With r2SCAN, we obtain for Ag2 Fe2 O5 Se2 Sr3 (space group No. 139) a Néel temperature T_N of 567 K, a magnetic transition temperature from mean-field theory (MFT) of 1330 K, a paramagnetic Curie–Weiss temperature of -1570 K, a magnon bandwidth of 140 meV and a maximum spin-wave velocity of 48 km/s.
Calculations on Mg2 Ni1 O6 W1 (space group No. 146) with r2SCAN+U yield a Néel temperature T_N of 13 K, a magnetic transition temperature from mean-field theory (MFT) of 15 K, a paramagnetic Curie–Weiss temperature of -14 K, a magnon bandwidth of 3.9 meV, a maximum spin-wave velocity of 2.7 km/s and a slowest spin-wave velocity v_sw of 1.8 km/s.
Calculations on Mn1 O4 Pt1 (space group No. 14) with r2SCAN+U yield a Néel temperature T_N of 49 K, a magnetic transition temperature from mean-field theory (MFT) of 72 K, a paramagnetic Curie–Weiss temperature of -16 K, a magnon bandwidth of 21 meV, a maximum spin-wave velocity of 5.6 km/s and a slowest spin-wave velocity v_sw of 1.7 km/s.
Calculations on NiScF6 (space group R-3) with r2SCAN+U yield a Néel temperature T_N of 9.7 K, a magnetic transition temperature from mean-field theory (MFT) of 12 K, a paramagnetic Curie–Weiss temperature of -10 K, a magnon bandwidth of 2.1 meV and a maximum spin-wave velocity of 1.3 km/s.
With r2SCAN, we obtain for BaPdIrO6 (space group P312) a Néel temperature T_N of 79 K, a magnetic transition temperature from mean-field theory (MFT) of 100 K, a paramagnetic Curie–Weiss temperature of 41 K, a magnon bandwidth of 23 meV and a maximum spin-wave velocity of 5.1 km/s.
Calculations on Co2 O7 Sc2 (space group No. 88) with r2SCAN+U yield a Néel temperature T_N of 5.0 K, a magnetic transition temperature from mean-field theory (MFT) of 22 K, a paramagnetic Curie–Weiss temperature of -62 K, a magnon bandwidth of 20 meV and a maximum spin-wave velocity of 7.9 km/s.
With r2SCAN+rVV10, we obtain for C6H14CuN2O6 (space group No. 4) a Néel temperature T_N of 1.2 K, a magnetic transition temperature from mean-field theory (MFT) of 3.9 K, a paramagnetic Curie–Weiss temperature of -0.077 K, a magnon bandwidth of 3.2 meV and a maximum spin-wave velocity of 0.81 km/s.
Calculations on I4 Mg1 Ti1 (space group No. 10) with r2SCAN+U+rVV10 yield a Néel temperature T_N of 2.6 K, a magnetic transition temperature from mean-field theory (MFT) of 6.4 K, a paramagnetic Curie–Weiss temperature of -14 K and a magnon bandwidth of 2.4 meV.
With r2SCAN+U, we obtain for LaMoO4 (space group P4/nbm) a Néel temperature T_N of 11 K, a magnetic transition temperature from mean-field theory (MFT) of 19 K, a paramagnetic Curie–Weiss temperature of -32 K, a magnon bandwidth of 12 meV, a maximum spin-wave velocity of 5.3 km/s and a slowest spin-wave velocity v_sw of 1.5 km/s.
With r2SCAN, we obtain for scheelite RbRuO4 a Néel temperature T_N of 14 K, a magnetic transition temperature from mean-field theory (MFT) of 20 K, a paramagnetic Curie–Weiss temperature of -20 K, a magnon bandwidth of 11 meV, a maximum spin-wave velocity of 5.5 km/s and a slowest spin-wave velocity v_sw of 3.8 km/s.
With r2SCAN, we obtain for Cr1 Gd1 S3 (space group No. 62) a Néel temperature T_N of 128 K, a magnetic transition temperature from mean-field theory (MFT) of 276 K and a paramagnetic Curie–Weiss temperature of 2.3 K.
Calculations on LiNbO3-type FeScO3 (space group No. 161) with r2SCAN yield a Néel temperature T_N of 630 K, a magnetic transition temperature from mean-field theory (MFT) of 857 K, a paramagnetic Curie–Weiss temperature of -791 K, a magnon bandwidth of 96 meV and a maximum spin-wave velocity of 34 km/s. Measurements on it find a Néel temperature of 545 K.
With r2SCAN+U, we obtain for BaMn(BO3)2 (space group R-3) a Néel temperature T_N of 27 K, a magnetic transition temperature from mean-field theory (MFT) of 43 K, a paramagnetic Curie–Weiss temperature of 41 K, a magnon bandwidth of 11 meV, a maximum spin-wave velocity of 0.70 km/s and a slowest spin-wave velocity v_sw of 0.20 km/s.
Calculations on Br6 Os1 Tl1 (space group No. 15) with r2SCAN+rVV10 yield a Néel temperature T_N of 88 K, a magnetic transition temperature from mean-field theory (MFT) of 136 K, a paramagnetic Curie–Weiss temperature of -233 K, a magnon bandwidth of 32 meV, a maximum spin-wave velocity of 24 km/s and a slowest spin-wave velocity v_sw of 8.7 km/s.
Calculations on V1 Zn2 (space group No. 63) with r2SCAN (remark: The state that began with all its spins parallel has moments of quite other sizes, and lies 110 meV per spin above this order in r2SCAN, which is far less than in the model. So its spins don't follow the model, and none of these values can be relied on) yield a Néel temperature T_N of 558 K, a magnetic transition temperature from mean-field theory (MFT) of 1010 K, a paramagnetic Curie–Weiss temperature of -897 K, a magnon bandwidth of 423 meV and a maximum spin-wave velocity of 110 km/s.
Calculations on Cu1 Mn1 O7 P2 (space group No. 5) with r2SCAN+U yield a Néel temperature T_N of 59 K, a magnetic transition temperature from mean-field theory (MFT) of 119 K, a paramagnetic Curie–Weiss temperature of -37 K, a magnon bandwidth of 71 meV, a maximum spin-wave velocity of 4.7 km/s and a slowest spin-wave velocity v_sw of 0.22 km/s.
Calculations on Cl5 Mn1 Rb1 Tl2 (space group No. 140) with r2SCAN+U+rVV10 yield a Néel temperature T_N of 4.1 K, a magnetic transition temperature from mean-field theory (MFT) of 5.8 K, a paramagnetic Curie–Weiss temperature of -5.8 K, a magnon bandwidth of 0.59 meV and a maximum spin-wave velocity of 0.33 km/s.
With r2SCAN+U, we obtain for NaCo2(SeO4)2(OH)·H2O (space group No. 8) a Néel temperature T_N of 5.6 K, a magnetic transition temperature from mean-field theory (MFT) of 11 K, a paramagnetic Curie–Weiss temperature of -13 K, a magnon bandwidth of 1.9 meV, a maximum spin-wave velocity of 0.85 km/s and a slowest spin-wave velocity v_sw of 0.24 km/s.